Computed values

Calculations on Al8ZrC7 (space group No. 166) with r²SCAN yield a vibrational contribution to the entropy at 50 K of 5 J/(mol K), a vibrational contribution to the entropy at 100 K of 32 J/(mol K), a vibrational contribution to the entropy at 200 K of 120 J/(mol K), a vibrational contribution to the entropy at 298 K of 213 J/(mol K), a vibrational contribution to the entropy at 600 K of 435 J/(mol K) and a vibrational contribution to the entropy at 1000 K of 624 J/(mol K). With r²SCAN, we obtain for CuNi2La4 (space group No. 9) an E_above_hull of 37 meV per atom, an atomization energy per atom of 4.31 eV atom⁻¹, a total density of states (TDOS) at EF of 0.81 per eV per atom, a bare electronic specific heat coefficient γ of 13.37 mJ/(mol K²) and a crystallographic density Dx of 6.82 g cm⁻³. Calculations on PtCaSr2SbTe2 (space group No. 194) with r2SCAN, harmonic yield a ratio of upper to lower edge energy of the lowest-energy phonon gap with the r2SCAN meta-GGA (taken as 1 if gapless) of 1, a r2SCAN ZPE of 19.6 meV per atom and a vibrational entropy S_vib at 298 K (r2SCAN) of 313.6 J/(mol K). Calculations on MoTiCN (space group No. 164) with PBEsol+DMFT yield a γ of 12.008 mJ/(mol K²). Calculations on In3Al2N5 (space group I-4m2) with PET-OMAD-S (machine-learned potential) yield a lowest zone-center optical phonon frequency (negative if imaginary) of 81.69 cm-1, an orientation-averaged linear thermal expansion coefficient αL(300 K) of 2.709 ×10⁻⁶ K⁻¹, a mean Gruneisen parameter ⟨γ⟩ (300 K) of 0.560, a Cp (300 K) of 181.7 J/(mol K) and an entropy (298.15 K) of 188.9 J/(mol K). Calculations on Al13Mn2 (space group No. 2) with r²SCAN yield an E_above_hull of 62 meV per atom, an atomization energy per atom of 3.61 eV atom⁻¹, a total density of states (TDOS) at EF of 0.37 per eV per atom, a bare electronic specific heat coefficient γ of 13.1 mJ/(mol K²) and a crystallographic density Dx of 3.27 g cm⁻³. Calculations on RhNi3Ca2 (space group No. 166) with r²SCAN yield an E_above_hull of 0.0 meV per atom, an atomization energy per atom of 4.17 eV atom⁻¹, a total density of states (TDOS) at EF of 0.53 per eV per atom, a bare electronic specific heat coefficient γ of 7.44 mJ/(mol K²) and a crystallographic density Dx of 6.36 g cm⁻³. With r²SCAN, we obtain for Rh4Mg7Ca3 (space group No. 12) an E_above_hull of 52 meV per atom, an atomization energy per atom of 3.20 eV atom⁻¹, a total density of states (TDOS) at EF of 0.35 per eV per atom, a bare electronic specific heat coefficient γ of 11.6 mJ/(mol K²) and a crystallographic density Dx of 3.99 g cm⁻³. With PBEsol+DMFT, we obtain for ZnNiBaGe2 (space group No. 22) a γ of 6.310 mJ/(mol K²). With PBEsol+DMFT, we obtain for WTiS2Te2 (space group No. 156) a γ of 5.022 mJ/(mol K²). With r²SCAN, we obtain for ordered BeGeAs1.5P0.5 (space group No. 5) a vibrational contribution to the entropy at 50 K of 7.2 J/(mol K), a vibrational contribution to the entropy at 100 K of 26.8 J/(mol K), a vibrational contribution to the entropy at 200 K of 65.6 J/(mol K), a vibrational contribution to the entropy at 298 K of 96.8 J/(mol K), a vibrational contribution to the entropy at 600 K of 159.6 J/(mol K) and a vibrational contribution to the entropy at 1000 K of 209.2 J/(mol K). Calculations on VMgO3 (space group No. 63) with r2SCAN+U yield an average atomic volume at 300 K of 13.99 Å^3/atom, a density ρ at T = 300 K of 2.93 g cm⁻³, a bulk modulus without zero-point or thermal effects of 120 GPa, a 0 K bulk modulus of 116 GPa, a 300 K bulk modulus of 116 GPa and a Cp at 300 K of 89.5 J/(mol K). Experimentally, VMgO3 (Cmmm) has a volume of 13.88 Å³/atom (diffraction). With r²SCAN, we obtain for Cr4HgSe8 (space group No. 216) an E_above_hull of 37 meV per atom, an atomization energy per atom of 3.33 eV atom⁻¹, a total density of states (TDOS) at EF of 0.21 per eV per atom, a bare electronic specific heat coefficient γ of 6.4 mJ/(mol K²), a crystallographic density Dx of 5.90 g cm⁻³ and a formation energy with SOC of -0.667 eV atom⁻¹. With r²SCAN, we obtain for ZrSr2O4 (space group No. 55) a CV at 50 K of 23.8 J/(mol K), a CV at 100 K of 65.1 J/(mol K), a CV at 200 K of 120.4 J/(mol K), a CV at 298 K of 144.9 J/(mol K), a CV at 600 K of 165.9 J/(mol K) and a CV at 1000 K of 171.5 J/(mol K). Calculations on Mn3CoP2 (space group Pmc21) with r²SCAN yield an E_above_hull of 17 meV per atom, an atomization energy per atom of 4.11 eV atom⁻¹, a total density of states (TDOS) at EF of 0.10 per eV per atom, a bare electronic specific heat coefficient γ of 1.38 mJ/(mol K²) and a crystallographic density Dx of 6.70 g cm⁻³. With PBEsol+DMFT, we obtain for NiBi2O6 (space group Pnnm) a γ of 3.510 mJ/(mol K²).